Computed values

r²SCAN run on rhombohedral GaMn3Hf2 (R-3m) finished: E above hull = 14 meV per atom, E_coh = 4.49 eV atom⁻¹, DOS(EF) = 0.74 per eV per atom, bare Sommerfeld coefficient = 10.50 mJ/(mol K²), volumetric mass density = 10.09 g cm⁻³, energy of formation including the spin-orbit interaction = -0.288 eV atom⁻¹
r2SCAN+rVV10 run on K3Ba2US6 (C2/m) finished: isochoric heat capacity CV at T = 50 K = 101 J/(mol K), isochoric heat capacity CV at T = 100 K = 200 J/(mol K), isochoric heat capacity CV at T = 200 K = 266 J/(mol K), isochoric heat capacity CV at T = 298 K = 283 J/(mol K), isochoric heat capacity CV at T = 600 K = 295 J/(mol K), isochoric heat capacity CV at T = 1000 K = 298 J/(mol K)
r²SCAN run on orthorhombic Mn3MoW2B4 (Amm2) finished: E above hull = 18 meV per atom, E_coh = 6.02 eV atom⁻¹, DOS(EF) = 0.30 per eV per atom, bare Sommerfeld coefficient = 7.2 mJ/(mol K²), volumetric mass density = 10.87 g cm⁻³, energy of formation including the spin-orbit interaction = -0.407 eV atom⁻¹
r²SCAN run on tetragonal ordered VW0.5Mo0.5 (P4/mmm) finished: E above hull = 8 meV per atom, E_coh = 5.84 eV atom⁻¹, DOS(EF) = 0.71 per eV per atom, bare Sommerfeld coefficient = 3.36 mJ/(mol K²), volumetric mass density = 11.05 g cm⁻³, energy of formation including the spin-orbit interaction = -0.098 eV atom⁻¹
r²SCAN run on rhombohedral Al4PdYGe2 (R-3m) finished: E above hull = 0.0 meV per atom, E_coh = 4.40 eV atom⁻¹, DOS(EF) = 0.19 per eV per atom, bare Sommerfeld coefficient = 3.52 mJ/(mol K²), volumetric mass density = 4.80 g cm⁻³
r²SCAN run on Ag3In with 7/15 of the Ag sublattice occupied by Fe (remark: it fails the test of stability) finished: ΔV/V on formation from the elements = -5.56 %, ΔHf = 0.134 eV/atom, energy above the convex hull of competing phases = 0.17 eV/atom
r²SCAN run on orthorhombic BiBa2RbO5 (Immm) finished: isochoric heat capacity CV at T = 50 K = 64.8 J/(mol K), isochoric heat capacity CV at T = 100 K = 119.7 J/(mol K), isochoric heat capacity CV at T = 200 K = 174.6 J/(mol K), isochoric heat capacity CV at T = 298 K = 197.1 J/(mol K), isochoric heat capacity CV at T = 600 K = 216.9 J/(mol K), isochoric heat capacity CV at T = 1000 K = 221.4 J/(mol K)
PET-OMAD-S (machine-learned potential) run on orthorhombic SiC (silicon carbide) (I212121) finished: lowest zone-center optical phonon frequency (negative if imaginary) = 256.2 cm⁻¹, linear CTE α_avg (300 K) = 1.122 ppm/K, Grüneisen parameter at 300 K = 0.252, heat capacity at constant pressure (300 K) = 30.96 J/(mol K), S(298.15 K) = 23.10 J/(mol K) [experiment: SiC (hexagonal, P63mc): standard entropy 16.5 J/(mol K) (298 K); SiC (phase not stated): Grüneisen parameter 0.76 (high-temperature value, thermal expansion), heat capacity 26.8 J/(mol K) (ceramic, 298 K, sintered); SiC (α, P63mc): linear thermal expansion coefficient 4.5 10⁻⁶/K (ceramic)]
r²SCAN run on Y10RuAg3 (P63/mmc) finished: E above hull = 0.0 meV per atom, E_coh = 4.25 eV atom⁻¹, DOS(EF) = 0.87 per eV per atom, bare Sommerfeld coefficient = 28.7 mJ/(mol K²), volumetric mass density = 5.75 g cm⁻³
r2SCAN+rVV10 run on melt-quenched amorphous silicon lanthanum aluminum oxynitride (Si0.81La0.14Al0.05O0.655N0.833) (remark: a learned potential made the glass) finished: phonon entropy Sph (T = 300 K) = 1.60 k_B per atom, zero-point energy = 101 meV per atom
r²SCAN run on Cr4GeC2S (P-6m2) finished: E above hull = 11 meV per atom, E_coh = 4.74 eV atom⁻¹, DOS(EF) = 0.32 per eV per atom, bare Sommerfeld coefficient = 6.00 mJ/(mol K²), volumetric mass density = 5.91 g cm⁻³
r²SCAN run on ScMgPdIn (F-43m) finished: E above hull = 77 meV per atom, E_coh = 3.64 eV atom⁻¹, DOS(EF) = 0.54 per eV per atom, bare Sommerfeld coefficient = 5.08 mJ/(mol K²), volumetric mass density = 6.30 g cm⁻³
r²SCAN run on triclinic Ti4Ca4O11 (P1) finished: E above hull = 56 meV per atom, E_coh = 6.37 eV atom⁻¹, DOS(EF) = 0.22 per eV per atom, bare Sommerfeld coefficient = 9.9 mJ/(mol K²), volumetric mass density = 3.89 g cm⁻³
PBEsol+DMFT run on monoclinic PdPt2TeSe5 (Cm) finished: electronic heat capacity coefficient = 6.372 mJ/(mol K²)
r2SCAN+rVV10, harmonic run on LaNi2GeSb (P4/nmm) finished: upper-to-lower edge frequency ratio of the lowest phonon band gap (r2SCAN, 1 if no gap) = 1, vibrational zero-point energy at the r²SCAN level = 28.3 meV per atom, S_vib(298 K, r2SCAN) = 177.5 J/(mol K)
r2SCAN+rVV10 run on tetragonal Ga2S3 (gallium(III) sulfide) (I41md) finished: isochoric heat capacity CV at T = 50 K = 30.5 J/(mol K), isochoric heat capacity CV at T = 100 K = 60.5 J/(mol K), isochoric heat capacity CV at T = 200 K = 96.5 J/(mol K), isochoric heat capacity CV at T = 298 K = 110.0 J/(mol K), isochoric heat capacity CV at T = 600 K = 121.0 J/(mol K), isochoric heat capacity CV at T = 1000 K = 123.5 J/(mol K) [experiment: Ga2S3 (monoclinic ordered metal-deficient zinc blende, Cc): heat capacity 112.6 J/(mol K) (powder, 298 K, Tian-Calvet and relaxation calorimetry)]
r2SCAN, harmonic, at constant volume run on cubic Al4Ru3Ni (Im-3m) finished: CV(298 K) from r2SCAN harmonic phonons = 175.2 J/(mol K)
r²SCAN run on YMgAgCd (F-43m) finished: E above hull = 0.0 meV per atom, E_coh = 2.77 eV atom⁻¹, DOS(EF) = 0.46 per eV per atom, bare Sommerfeld coefficient = 4.32 mJ/(mol K²), volumetric mass density = 6.30 g cm⁻³
r2SCAN+rVV10 run on monoclinic FeKSe2 (C2/c) finished: vib. entropy (50 K) = 26.0 J/(mol K), vib. entropy (100 K) = 65.2 J/(mol K), vib. entropy (200 K) = 121.2 J/(mol K), vib. entropy (298 K) = 158.4 J/(mol K), vib. entropy (600 K) = 226.0 J/(mol K), vib. entropy (1000 K) = 276.8 J/(mol K)
r²SCAN run on rhombohedral Pt3B2 (R-3c) finished: E above hull = 10 meV per atom, E_coh = 6.13 eV atom⁻¹, DOS(EF) = 0.13 per eV per atom, bare Sommerfeld coefficient = 1.50 mJ/(mol K²), volumetric mass density = 16.41 g cm⁻³, energy of formation including the spin-orbit interaction = -0.213 eV atom⁻¹
PBEsol+DMFT run on CoSbS (P21/c) finished: electronic heat capacity coefficient = 0.888 mJ/(mol K²)
r²SCAN run on orthorhombic Mn2ScCP (Cmcm) finished: E above hull = 58 meV per atom, E_coh = 4.96 eV atom⁻¹, DOS(EF) = 0.25 per eV per atom, bare Sommerfeld coefficient = 2.90 mJ/(mol K²), volumetric mass density = 5.20 g cm⁻³
r²SCAN run on rhombohedral ordered Ba0.5Sr0.5F (R-3m) finished: E above hull = 79 meV per atom, E_coh = 4.50 eV atom⁻¹, DOS(EF) = 0.21 per eV per atom, bare Sommerfeld coefficient = 1.00 mJ/(mol K²), volumetric mass density = 3.84 g cm⁻³
r2SCAN, harmonic, at constant volume run on hexagonal Ni2Si (dinickel silicide) (P-62m) finished: CV(298 K) from r2SCAN harmonic phonons = 66.0 J/(mol K) [experiment: Ni2Si (Pnma): heat capacity 72.57 J/(mol K) (298.15 K)]